Computed values

[r2SCAN+U] NiTe4O12 in P1, No. 1: gap slope with pressure = 18.5 meV/GPa, calculated gap slope with log volume = -1.91 eV, log moment slope with log volume = -0.04, hydrostatic bulk modulus = 103 GPa
[r2SCAN+rVV10] C12H10Br3N2Sb in P-1, No. 2: gap slope with pressure = -134 meV/GPa, calculated gap slope with log volume = 1.65 eV, calculated least direct gap slope with log volume = 1.20 eV, hydrostatic bulk modulus = 12.3 GPa
[r²SCAN] calcium tin sulfide Ca2SnS4 in Pbam, No. 55: gap slope with pressure = -18.6 meV/GPa, calculated gap slope with log volume = 1.13 eV, calculated least direct gap slope with log volume = 0.96 eV, hydrostatic bulk modulus = 60.6 GPa
[r2SCAN+rVV10] Ba2YAlS5 in Cmc21: gap slope with pressure = -68.9 meV/GPa, calculated gap slope with log volume = 3.19 eV, calculated least direct gap slope with log volume = 1.62 eV, hydrostatic bulk modulus = 46.3 GPa
[r2SCAN+U] cesium potassium iron oxide Cs2K4Fe2O5 in C2/m, No. 12: gap slope with pressure = 114 meV/GPa, calculated gap slope with log volume = -4.14 eV, calculated least direct gap slope with log volume = -3.91 eV, log moment slope with log volume = 0.09, hydrostatic bulk modulus = 36.4 GPa
[r2SCAN+rVV10] BaAg2SiTe2Se2 in C2, No. 5: gap slope with pressure = -88.1 meV/GPa, calculated gap slope with log volume = 2.84 eV, calculated least direct gap slope with log volume = 2.84 eV, hydrostatic bulk modulus = 32.3 GPa
[r2SCAN+rVV10] cesium terbium bromide Cs3Tb2Br9 in R-3c, No. 167 (remark: 4f levels left out): gap slope with pressure = -115 meV/GPa, calculated gap slope with log volume = 1.87 eV, calculated least direct gap slope with log volume = 1.87 eV, hydrostatic bulk modulus = 16.3 GPa
[r2SCAN+rVV10] BaZnS2 in Pnma: gap slope with pressure = -83.5 meV/GPa, calculated gap slope with log volume = 4.52 eV, calculated least direct gap slope with log volume = 4.52 eV, hydrostatic bulk modulus = 54.1 GPa
[r²SCAN] MgNb2Ir3Sb3 in Cc: gap slope with pressure = -0.4 meV/GPa, calculated gap slope with log volume = 0.07 eV, calculated least direct gap slope with log volume = -0.17 eV, hydrostatic bulk modulus = 163 GPa
[r²SCAN] lead zirconium titanium oxide Pb5Zr2Ti3O15 in Pmm2, No. 25: gap slope with pressure = -17.1 meV/GPa, calculated gap slope with log volume = 1.36 eV, calculated least direct gap slope with log volume = 1.31 eV, hydrostatic bulk modulus = 79.3 GPa
[r²SCAN] Sr2Ir(OH)8 in P2_1/c, No. 14: gap slope with pressure = -7.2 meV/GPa, calculated gap slope with log volume = 0.43 eV, calculated least direct gap slope with log volume = 0.19 eV, log moment slope with log volume = 0.02, hydrostatic bulk modulus = 59.9 GPa
[r2SCAN+rVV10] lead selenide PbSe in I4/mmm, No. 139: gap slope with pressure = -157 meV/GPa, calculated gap slope with log volume = 4.13 eV, calculated least direct gap slope with log volume = 3.84 eV, hydrostatic bulk modulus = 26.2 GPa; vs lab value: PbSe (phase not stated): pressure slope of the gap = -82 meV/GPa (77 K, laser emission under pressure); PbSe (rock salt, Fm-3m): bulk modulus = 47.9 GPa (298 K, high-pressure neutron powder diffraction)
[r²SCAN] samarium cobalt gallium sulfide Sm3CoGaS7 in P6_3, No. 173 (remark: 4f levels left out; 4f moments left out): gap slope with pressure = -48.8 meV/GPa, calculated gap slope with log volume = 3.14 eV, calculated least direct gap slope with log volume = 3.14 eV, log moment slope with log volume = -0.02, hydrostatic bulk modulus = 64.4 GPa
[r2SCAN+rVV10] ZrOF2 in Pca2_1, No. 29: gap slope with pressure = 14.4 meV/GPa, calculated gap slope with log volume = -0.65 eV, calculated least direct gap slope with log volume = -2.33 eV, hydrostatic bulk modulus = 45.0 GPa
[r2SCAN+rVV10] C12H10Cl2N2O4Pd in P-1, No. 2: gap slope with pressure = -161 meV/GPa, calculated gap slope with log volume = 1.95 eV, calculated least direct gap slope with log volume = 1.33 eV, hydrostatic bulk modulus = 12.1 GPa
[r²SCAN] Ca2GeAs2 in Cmc21: gap slope with pressure = -9.4 meV/GPa, calculated gap slope with log volume = 0.47 eV, calculated least direct gap slope with log volume = -0.79 eV, hydrostatic bulk modulus = 49.5 GPa
[r²SCAN] Cs2GeP4O13 in P-1: gap slope with pressure = 120 meV/GPa, calculated gap slope with log volume = -3.50 eV, calculated least direct gap slope with log volume = -3.43 eV, hydrostatic bulk modulus = 29.2 GPa
[r2SCAN+rVV10] C5H10Br2O2 in P21/c: gap slope with pressure = -23.5 meV/GPa, calculated gap slope with log volume = 0.32 eV, calculated least direct gap slope with log volume = 0.44 eV, hydrostatic bulk modulus = 13.5 GPa
[r2SCAN+rVV10] SeS2 in P1, No. 1: gap slope with pressure = -113 meV/GPa, calculated gap slope with log volume = 1.15 eV, calculated least direct gap slope with log volume = 0.41 eV, hydrostatic bulk modulus = 10.2 GPa
[r²SCAN] Ba3SrSb2O9 in P-3m1, No. 164: gap slope with pressure = 66.4 meV/GPa, calculated gap slope with log volume = -7.57 eV, calculated least direct gap slope with log volume = -7.23 eV, hydrostatic bulk modulus = 114 GPa
[r2SCAN+rVV10] C16H10Br12 in P-1, No. 2: gap slope with pressure = -58.0 meV/GPa, calculated gap slope with log volume = 0.67 eV, calculated least direct gap slope with log volume = 0.67 eV, hydrostatic bulk modulus = 11.5 GPa
[r2SCAN+U] FeMoSbO6 in P4_2nm, No. 102: gap slope with pressure = -9.5 meV/GPa, calculated gap slope with log volume = 1.92 eV, calculated least direct gap slope with log volume = 1.88 eV, log moment slope with log volume = 0.18, hydrostatic bulk modulus = 202 GPa
[r2SCAN+rVV10] C15H24CrN3 in R3, No. 146: gap slope with pressure = -23.7 meV/GPa, calculated gap slope with log volume = 0.28 eV, calculated least direct gap slope with log volume = -0.41 eV, log moment slope with log volume = 0.02, hydrostatic bulk modulus = 11.7 GPa
[r2SCAN+rVV10] LaPSe in Pnma, No. 62: gap slope with pressure = 20.4 meV/GPa, calculated gap slope with log volume = -1.40 eV, calculated least direct gap slope with log volume = 0.34 eV, hydrostatic bulk modulus = 68.6 GPa
[r2SCAN+rVV10] C10H8MnN6O4S2 in P-1: gap slope with pressure = -45.8 meV/GPa, calculated gap slope with log volume = 0.75 eV, calculated least direct gap slope with log volume = 0.70 eV, log moment slope with log volume = 0.06, hydrostatic bulk modulus = 16.4 GPa
[r2SCAN+rVV10] yttrium nickel iodide Y6NiI10 in P-1, No. 2: gap slope with pressure = -95.3 meV/GPa, calculated gap slope with log volume = 2.07 eV, calculated least direct gap slope with log volume = 2.08 eV, hydrostatic bulk modulus = 21.8 GPa
[r²SCAN] Ag2ZnSiS4 in Pmn21: gap slope with pressure = 49.6 meV/GPa, calculated gap slope with log volume = -3.28 eV, calculated least direct gap slope with log volume = -3.28 eV, hydrostatic bulk modulus = 66.1 GPa
[r2SCAN+U] RbMoO(PO4)Cl in P4/nmm, No. 129: gap slope with pressure = 17.9 meV/GPa, calculated gap slope with log volume = -0.68 eV, calculated least direct gap slope with log volume = -0.71 eV, log moment slope with log volume = 0.06, hydrostatic bulk modulus = 38.0 GPa
[r2SCAN+rVV10] cesium lithium scandium iodide Cs2LiScI6 in P-3m1, No. 164: gap slope with pressure = -77.3 meV/GPa, calculated gap slope with log volume = 1.10 eV, calculated least direct gap slope with log volume = 1.10 eV, hydrostatic bulk modulus = 14.2 GPa
[r2SCAN+rVV10] sodium tin selenide Na2SnSe3 in P2_1/c, No. 14: gap slope with pressure = 19.2 meV/GPa, calculated gap slope with log volume = -0.34 eV, calculated least direct gap slope with log volume = -0.34 eV, hydrostatic bulk modulus = 17.8 GPa
[r²SCAN] ScTaPd2Sn2 intermetallic in Pmn2_1, No. 31: gap slope with pressure = -1.6 meV/GPa, calculated gap slope with log volume = 0.20 eV, calculated least direct gap slope with log volume = -0.10 eV, hydrostatic bulk modulus = 129 GPa
[r2SCAN+U] CaCu3Fe2Sb2O12 in Pn-3, No. 201: gap slope with pressure = 5.6 meV/GPa, calculated gap slope with log volume = -1.13 eV, calculated least direct gap slope with log volume = -1.99 eV, log moment slope with log volume = 0.05, hydrostatic bulk modulus = 203 GPa